Computed values

We ran r2SCAN+rVV10 on C18H17FN2O in P-1 and found that its distance to the convex hull is 213 meV atom⁻¹, its E_coh is 5.04 eV/atom and its crystallographic density D_x is 1.37 g/cc.
When Bi2CdO4 in I41/amd is calculated with DFT (r2SCAN), the V/N is 17.7 Å³/atom. When it is measured, the volume is 17.49 Å³/atom (293 K, diffraction).
When Ba16Re6O37 in C2/m is calculated with DFT (r2SCAN), the formation energy per atom is -2.63 eV/atom.
We ran DFT (r2SCAN) on V4WRu3 in Pmmm and found that its partial DOS of V 3d states at E_F per eV and V atom is 1.29, its partial DOS of W 5d states at E_F per eV and W atom is 0.20 and its partial DOS of Ru 4d states at E_F per eV and Ru atom is 0.52.
When TaNbFe in I4mm is calculated with DFT (r2SCAN), the abs(m_spin) on Ta (SOC) is 0.28 μB, the abs(m_spin) on Nb (SOC) is 0.35 μB, the abs(m_spin) on Fe (SOC) is 1.94 μB and the net spin magnetisation including spin-orbit coupling is 0.82 μB per formula unit.
When a (101) slab of AgCu2 in I4/mmm (10.6 Å film) is calculated with EAM (force field), the surface energy σ is 1.19 J/m2.
We ran hybrid DFT (HSE06) on the (111) surface of Na2SO4·8H2O in P-1 (ending in half a plane of O2H2 over NaH2, from the bulk band edges) and found that its surface ionisation energy is 8.23 eV.
When Pm_Ca in SrCaZnP2 in Cmc21 (in the growth that favours it most) is calculated with r2SCAN with HSE06 band edges, the energy of defect formation with the Fermi level at the gap centre is 0.37 eV.
When BaPtAs2 in Cmcm is calculated with PBEsol + SOC, the phonon energy at 50% accumulation of the 77 K electrical resistivity is 10 meV.
When LaFeZnAl2 in P4/mmm is calculated with DFT (r2SCAN), the B_0 is 74 GPa.
When Ca2Pd3Ge in R-3m is calculated with DFT (r2SCAN), the phonon cutoff energy is 30 meV.
We ran DFT (r2SCAN) on TbFe2Ge2 in I4/mmm and found that its hyperbolic bandwidth is 0.00 eV and its mean imaginary dielectric constant ε₂ due to interband transitions at wavelengths of 800 to 2500 nm is 26.
We ran DFT (r2SCAN) on ThO2 in Pnma and found that its Pugh ratio (K/G) is 2.40, its longitudinal sound velocity v_L is 4.98 km s⁻¹, its S-wave velocity V_S is 2.58 km s⁻¹, its average elastic wave velocity v_m is 2.89 km s⁻¹, its T_D is 359 K and its κ_min is 0.98 W m⁻¹ K⁻¹. When ThO2 (Fm-3m) is measured, the longitudinal speed of sound is 6.02 km/s (298 K) and the Debye temperature is 427 K (single crystal, 77 K, from elastic constants). When ThO2 (fluorite, Fm-3m) is measured, the transverse speed of sound is 3.12 km/s (polycrystal).
We ran r2SCAN+rVV10 on Lu3Ga5O12 in Ia-3d and found that its crystallographic density D_x is 7.92 g/cc, its signed distance to the hull of all other phases (positive above) is -27 meV atom⁻¹ and its E_coh is 6.01 eV/atom.
We ran DFT (r2SCAN) on K2TcOCl5 in Pnma and found that its r2SCAN E_g w/o SOC is 0.87 eV.
We ran r2SCAN+rVV10 with dielectric-dependent hybrid r2SCAN band edges on the InGaP2(001) [P-4m2] [zincblende (100)]/CdSnP2(100) [I-42d] interface, coincidence cell 4 (remark: not checked against measurements) and found that its valence band discontinuity ΔE_v (positive if higher in the film) is -0.04 eV and its conduction band discontinuity ΔE_c (positive if higher in the film) is 0.57 eV.
When Ba2SrPd4Bi3 in P-4m2 is calculated with r2SCAN+rVV10, the intraband plasma frequency is 2.81 eV, the √⟨v_F²⟩ is 4.17 ×10⁵ m/s, the bulk resistivity × electron mean free path is 27.7 ×10⁻¹⁶ Ω m², the minimum plasma frequency is 2.01 eV, the maximum plasma energy ħω_p is 3.14 eV and the resistivity × MFP along the best axis is 22.0 ×10⁻¹⁶ Ω m².
We ran DFT (r2SCAN) on NaSi6 in Cmcm and found that its zz component of the Na electric-field-gradient tensor in its principal axis system is -0.05 ×10²¹ V/m², its (V_xx − V_yy)/V_zz at the Na site is 0.42, its magnitude of the Na quadrupole coupling constant is 0.133 MHz and its highest Na NQR frequency is 0.069 MHz.
We ran r2SCAN+rVV10 on amorphous La0.74Ti0.26O1.63 (remark: a learned potential made the glass) and found that its mass density ρ_m is 5.80 g/cc.
We ran r2SCAN+U on K2Pu3O8(TeO3)2 in P-1 and found that its total magnetic moment per atom is 0.29 μB/atom.
When KCuHg2Br6 in P1 is calculated with r2SCAN+rVV10, the number of 3p electrons per potassium atom in filled states is 6.0, the potassium 3p band centre (filled states only, valence band top at zero) is -13.45 eV, the number of 3d electrons per copper atom in filled states is 9.8, the copper 3d band centre (filled states only, valence band top at zero) is -0.63 eV, the number of 5d electrons per mercury atom in filled states is 9.9 and the mercury 5d band centre (filled states only, valence band top at zero) is -7.07 eV.
When Ca2Au3Ga4Ge in P-4m2 is calculated with DFT (r2SCAN), the electronic density of states at the Fermi level N(E_F) is 0.36 per eV per atom.
When Al4B3P3As4 in R3m (+0.75% uniaxial strain along [0001]) is calculated with DFT (r2SCAN), the theoretical bandgap energy is 0.74 eV.
When C3HClS3 in P21/c is calculated with r2SCAN+rVV10, the shear modulus of elasticity is 5.3 GPa, the modulus of elasticity in tension is 13.8 GPa, the Poisson ratio is 0.31, the crystallographic density D_x is 1.99 g/cc, the modulus of hydrostatic compression is 11.8 GPa and the universal elastic anisotropy index is 1.3.